DFT results

Compound & Symmetry & System & Functional & Remark & Result & measured \\
\hline
LaYRhCu & #38 & - & DFT (r2SCAN) & - & number of 5d electrons per lanthanum atom in filled states 2.3; centre of gravity of the occupied La 5d states with respect to the Fermi energy -2.18 eV; number of 4f electrons per lanthanum atom in filled states 0.2; centre of gravity of the occupied La 4f states with respect to the Fermi energy -1.80 eV; number of 4d electrons per yttrium atom in filled states 1.9; centre of gravity of the occupied Y 4d states with respect to the Fermi energy -1.98 eV & - \\
tetragonal scheelite lutetium orthoniobate & - & H at an interstitial site & r2SCAN with HSE06 band edges & - & trap level Et − Ev (+/−) 4.06 eV; trap depth Ec − Et (+/−) 1.29 eV & - \\
MgMnIr2 & #123 & - & DFT (r2SCAN) & - & EFG tensor eigenvalue Vzz for Mn 0.64 ×10²¹ V/m²; Mn-site field-gradient asymmetry parameter 0.40; Mn NQCC (absolute value) 5.11 MHz; highest ν_NQR(Mn) 1.49 MHz & - \\
vanadium oxymonochloride (VOCl) & #59 & - & r2SCAN+U+rVV10 & - & V RMS displacement per axis at 0 K 0.040 Å; O RMS displacement per axis at 0 K 0.053 Å; Cl RMS displacement per axis at 0 K 0.058 Å & - \\
amorphous La2Si2O7 & - & P at the La position, arithmetic mean over sites & hybrid DFT (HSE06) & this method failed its lab check; a learned potential made the glass & effective correlation energy U_eff at q = +1 -2.35 eV; effective correlation energy U_eff at q = 0 2.72 eV & - \\
SrCu2ZnAl & #44 & - & DFT (r2SCAN) & - & Im ε_inter at ħω = 0.5 eV 44; Im ε_inter at ħω = 0.75 eV 39; Im ε_inter at ħω = 1 eV 39; Im ε_inter at ħω = 1.25 eV 32; Im ε_inter at ħω = 1.5 eV 23; Im ε_inter at ħω = 2 eV 13 & - \\
germanium monophosphide (GeP) & #164 & - & HSE12 & - & theoretical band gap 0.00 eV & GeP (C2/m): band gap = 0.9 eV \\
NaUI4Br2 & #5 & - & r2SCAN+U & - & average partial charge on sodium by Bader partitioning 0.88 e; average partial charge on uranium by Bader partitioning 2.12 e; average partial charge on iodine by Bader partitioning -0.47 e; average partial charge on bromine by Bader partitioning -0.57 e & - \\
Zn2InGa6 & #12 & - & DFT (r2SCAN) & - & DOS(EF) 0.36 per eV per atom & - \\
C4H22Cl3O10Pr & #2 & - & r2SCAN+rVV10 & - & a-axis hole effective mass 3.0 mₑ & - \\
Y4Cu3Au & Pmm2 & - & DFT (r2SCAN) & - & Im ε_inter at ħω = 0.5 eV 80; Im ε_inter at ħω = 0.75 eV 51; Im ε_inter at ħω = 1 eV 36; Im ε_inter at ħω = 1.25 eV 30; Im ε_inter at ħω = 1.5 eV 23; Im ε_inter at ħω = 2 eV 11 & - \\
Ba2Pt5B4 & #12 & - & DFT (r2SCAN) & - & average atomic basin volume of barium from Bader analysis 22.7 Å³; average atomic basin volume of platinum from Bader analysis 20.0 Å³; average atomic basin volume of boron from Bader analysis 8.2 Å³ & - \\
P4N4Br8 & #86 & - & r2SCAN+rVV10 & - & electron band mass 1.20 mₑ & - \\
Ba4SrF10 & I4/m & holes & r2SCAN + spin-orbit coupling & The holes are so heavy that they may hop rather than move in bands, which the calculation assumes & thermoelectric power at room temperature and a carrier density of 1e+18 cm⁻³ 838 μV K⁻¹; thermoelectric power at room temperature and a carrier density of 1e+19 cm⁻³ 639 μV K⁻¹; thermoelectric power at room temperature and a carrier density of 1e+20 cm⁻³ 441 μV K⁻¹; thermoelectric power at room temperature and a carrier density of 1e+21 cm⁻³ 242 μV K⁻¹ & - \\
Ba3Zn10In & #71 & - & DFT (r2SCAN) & - & DOS(EF) 0.40 per eV per atom & - \\
C22H14Br2F4N6O2Zn & #5 & - & r2SCAN+rVV10 shifted to the HSE06 gap & - & index of refraction at 589 nm for light polarized 11° from the c-axis 1.76; refractive index at 589 nm for light polarized along b 1.87; refractive index at 589 nm for light polarized at 20° to a 2.02 & - \\
RbNaPuCl6 & #163 & - & r2SCAN+rVV10 & - & B/G ratio 2.84; compressional wave velocity 2.37 km/s; sound velocity vT (shear mode) 1.16 km/s; average acoustic velocity 1.30 km/s; Debye temperature TD 122 K; minimum lattice thermal conductivity 0.26 W/m·K & - \\
SrGd11Cu3ThO24 & #1 & - & hybrid DFT (HSE06) & the magnetic order is undecided & maximum magnetic moment on an individual atom 6.87 μB; Js 0.15 T; magnetic energy difference ΔE = E_other − EFM (lowest-energy other order) -2 meV per magnetic atom & - \\
Sc4Co3 & #166 & - & DFT (r2SCAN) & - & DOS(EF) 0.35 per eV per atom & - \\
Rb2Cd2O3 & #14 & - & r2SCAN shifted to the HSE06 gap & - & long-wavelength limit of the optical refractive index n∞ 1.96; high-frequency dielectric constant ε∞ 3.86; n(589 nm) 2.27; optical birefringence (λ → ∞) 0.040; Δn(589 nm) 0.125; direct absorption onset at α = 1 μm⁻¹ 2.00 eV & - \\
YZnGa & #44 & - & DFT (r2SCAN) & - & optical dielectric constant (real part, 633 nm) -4.1; imaginary permittivity ε″ at 633 nm 12 & - \\
ThRe4Si2 & #58 & - & DFT (r2SCAN) & - & worst-axis resistivity scaling figure of merit ρ0 × λ 97.9 ×10⁻¹⁶ Ω m² & - \\
ErSF & #129 & - & DFT-PBEsol & not the ground state & total magnetic moment per atom 0.98 Bohr magnetons per atom & - \\
Hf5Sc3In & #42 & - & rev-vdW-DF2 & doubtful: it includes the strain energy of another functional's geometry & formation enthalpy -0.09 eV atom⁻¹ & - \\
Au3Sn2Ge & #36 & - & DFT (r2SCAN) & - & number of 5d electrons per gold atom in filled states 9.6; centre of gravity of the occupied Au 5d states with respect to the Fermi energy -5.03 eV; number of 5s electrons per tin atom in filled states 1.7; centre of gravity of the occupied Sn 5s states with respect to the Fermi energy -6.98 eV; number of 5p electrons per tin atom in filled states 2.5; centre of gravity of the occupied Sn 5p states with respect to the Fermi energy -3.26 eV & - \\
BaPd2PtAs2 & #139 & - & DFT (r2SCAN) & - & unscreened plasma frequency 4.56 eV; root mean square (RMS) electron velocity on the Fermi surface 6.72 ×10⁵ m/s; resistivity–mean free path product (ρλ) 16.7 ×10⁻¹⁶ Ω m²; minimum plasma energy ħω_p 3.64 eV; maximum plasma energy ħω_p 5.99 eV; product of resistivity and electron mean free path along the most favourable axis 10.3 ×10⁻¹⁶ Ω m² & - \\
Sr6Co5O15 & C2 & - & r2SCAN+U & - & average self-force constant of Sr 118 N/m; average self-force constant of Co 492 N/m; average self-force constant of O 192 N/m & - \\
ditin trioxide (Sn2O3) & #148 & - & r2SCAN, with a core hole & - & average O 1s binding energy (core-hole method) 529.54 eV; largest O 1s core-level shift between any two sites 0.00 eV & - \\
C12H18 & #2 & - & r2SCAN+rVV10 & - & second-order elastic constant C24 -1.5 GPa; second-order elastic constant C25 -1.5 GPa; second-order elastic constant C26 -2.9 GPa; second-order elastic constant C34 4.1 GPa; second-order elastic constant C35 1.5 GPa; second-order elastic constant C36 -2.8 GPa & - \\
P3Cl14Br & I4/m & -2% uniaxial strain along [110] & DFT (r2SCAN) & - & cell volume per atom 26.3 Å³/atom & - \\
Cs2Ni3S4 & #69 & - & hybrid DFT (HSE06) & - & theoretical smallest direct gap 2.80 eV; theoretical band gap including spin-orbit coupling 2.41 eV & - \\
Y8PtIn2 & #12 & - & DFT (r2SCAN) & - & second-order elastic constant C11 69.3 GPa; second-order elastic constant C12 42.8 GPa; second-order elastic constant C13 40.7 GPa; second-order elastic constant C22 87.1 GPa; second-order elastic constant C23 43.0 GPa; second-order elastic constant C33 81.6 GPa & - \\